CoP₂O₇ in P-1 by hybrid DFT (HSE06) -> calculated lowest direct bandgap 2.29 eV
GaTlTe₂ in I4/mcm by r2SCAN0 -> E_form -0.53 eV per atom
(11-20) Chevrel-phase Mo₆YbS₈ surface, outermost layer a half-occupied layer of S, subsurface a half-occupied layer of S and Mo by DFT (r2SCAN) -> m_loc of the uppermost Yb sites 0.33 Bohr magnetons
β-Y₂Si₂O₇ by DFT (r2SCAN) -> V/N 13.0 Å^3/atom; vs lab value: volume = 12.91 Å³/atom (100 K, diffraction)
InI₂Br in P1 by r2SCAN+rVV10 -> effective mass of electrons in the layer plane 1.0 m_e, electron DOS mass mde 2.5 m_e, electron effective density of states (Nc) at room temperature 9.8e+19 cm^-3, energy difference between the first and second conduction bands 0.37 eV, effective mass of holes 1.4 m_e, mh* (∥ layers) 0.97 m_e
Ba10Bi4O3 in I4/mmm, (101) surface by DFT (r2SCAN) -> surface energy σ 0.40 J/m²
CaScSeS in R3m by PET-MAD-S 1.6 (machine-learned potential) -> lowest q = 0 optical phonon frequency ν_opt (minus sign if imaginary) 172.1 cm-1
Pt₂Mo in Immm, -1.6% biaxial strain in the (100) plane by DFT-PBEsol -> V/N 14.6 Å^3/atom; vs lab value: unstrained Pt2Mo (Immm): volume = 15.06 Å³/atom (diffraction)
Zn₂Ag₄Sr in I4/mmm by DFT (r2SCAN) -> elastic stiffness constant C11 95.2 GPa, elastic stiffness constant C12 70.9 GPa, elastic stiffness constant C13 46.5 GPa, elastic stiffness constant C33 138 GPa, elastic stiffness constant C44 16.4 GPa, elastic stiffness constant C66 20.1 GPa
tetragonal NbAs(001) deposited on rhombohedral LiTaO₃(11-20) by r2SCAN+rVV10 with HSE06 band edges (remark: this method failed a lab check: a barrier's change between two metals on one substrate) -> n-type SBH 1.04 eV, p-type SBH 4.20 eV
IrGe/AlGaAs₂(001) Schottky contact by r2SCAN with HSE06 band edges (remark: this method failed a lab check: a barrier's change between two contacts on one III–V crystal; this method failed a lab check: a barrier's change between two nitrides or other such compounds on Si or Ge) -> n-type SBH 1.00 eV, p-type SBH 0.74 eV
Hf₄CaSr₃O₁₂ in Pm, F_O center, site 1b at 0.07 0.5 0.51, in the growth that favours it most by r2SCAN with HSE06 band edges (remark: further charges may be stable) -> defect formation energy at the valence band maximum (q = +1) -4.09 eV, defect formation energy at the valence band maximum (q = -1) 7.79 eV
Mo₂O₁₁P₂ in Pnma, F_O center, site 4c at 0.05 0.25 0.08 by DD-RSH-CAM -> transition level ε(+/0) measured from the VBM 3.34 eV, transition level ε(+/0) measured down from the CBM 2.90 eV
Pb₂NaIO₆ in P2₁/c, n-type conduction by r2SCAN+SOC -> S at carrier concentration 1e+18 cm⁻³ and T = 900 K -708 μV K⁻¹, S at carrier concentration 1e+19 cm⁻³ and T = 900 K -510 μV K⁻¹, S at carrier concentration 1e+20 cm⁻³ and T = 900 K -316 μV K⁻¹, S at carrier concentration 1e+21 cm⁻³ and T = 900 K -149 μV K⁻¹
SnCu₂S₃ in Cmc2₁, hole carriers by r2SCAN+SOC (remark: The undoped crystal's own electrons and holes change the coefficient by 10 μV/K or more up to 10¹⁹ per cm³ at 300 K, up to 10²⁰ at 600 K and up to 10²⁰ at 900 K, and the second set's often at heavier doping and lower temperature too. Those values, of which some even have their sign reversed, hang on the gap, and on giving electrons and holes the same relaxation time. r2SCAN usually makes a gap too narrow. HSE06 gives these bands a gap of 0.70 eV) -> (S²σ/τ)_max at room temperature subject to abs(S) ≥ 100 μV/K 12 ×10¹⁰ W/(m K² s)
LiFe(PO4)(OH) in P-1 by r2SCAN+U -> elastic stiffness constant C45 4.0 GPa, elastic stiffness constant C46 9.6 GPa, elastic stiffness constant C56 7.2 GPa
La2Zn in C2/m by DFT (r2SCAN) -> EFG Vzz (Zn) 5.61 ×10²¹ V/m², quadrupole asymmetry parameter for zinc 0.25, absolute value of the nuclear quadrupole coupling constant of zinc 16.5 MHz, highest Zn NQR frequency 4.90 MHz
TaRhBaO₆ in P312 by DFT (r2SCAN) -> energy above hull (E_hull) 119 meV/atom, crystal binding energy relative to isolated atoms 5.83 eV per atom, calculated density 6.20 g/cm³, formation enthalpy with spin-orbit coupling -2.222 eV per atom
AgPt₃ in P-6m2, V_Pt (q = 0) center (next to 3 Ag and 9 Pt), 36-atom cell by DFT (r2SCAN) -> average DOS within approximately ±0.4 eV of the Fermi level 1.043 states/eV per atom
Nb₂YLaO₂N₄ in Pmc2₁ by hybrid DFT (HSE06) -> calculated lowest direct bandgap 2.47 eV, calculated band gap with SOC 2.26 eV, calculated density 6.53 g/cm³, formation energy with respect to competing phases 48 meV/atom
Ru₁₀FeNb₅B₄ in P4/m by DFT (r2SCAN) -> N_4d(EF) of Nb in states/(eV·Nb atom) 0.47, N_3d(EF) of Fe in states/(eV·Fe atom) 0.26, N_4d(EF) of Ru in states/(eV·Ru atom) 0.29, N_2p(EF) of B in states/(eV·B atom) 0.064
α-VO₅S by hybrid DFT (HSE06) -> ε∞ 3.25, refractive index 1.80, linear birefringence 0.049, reflectance R (hν < Eg) 0.082, αe 7.86 Å³ per formula unit; vs lab value: VO5S (phase not stated): refractive index = 1.845 (at 589 nm, greatest principal value)
CrBeSm₃S₇ in P6₃ by r2SCAN shifted to the HSE06 gap (remark: 4f levels left out) -> calculated energy difference ΔE (absorption onset minus band gap) 0.05 eV, lowest photon energy with direct absorption coefficient α_dir ≥ 10 μm⁻¹ 2.97 eV, coefficient of direct absorption for 589 nm light 0.00 per μm, ideal solar cell efficiency for a 0.5 μm thick absorber with direct absorption only 18.8 %
AuTi₆C₄ in Cmcm by DFT (r2SCAN) -> N_3d(EF) of Ti in states/(eV·Ti atom) 0.52, N_5d(EF) of Au in states/(eV·Au atom) 0.14, N_2p(EF) of C in states/(eV·C atom) 0.066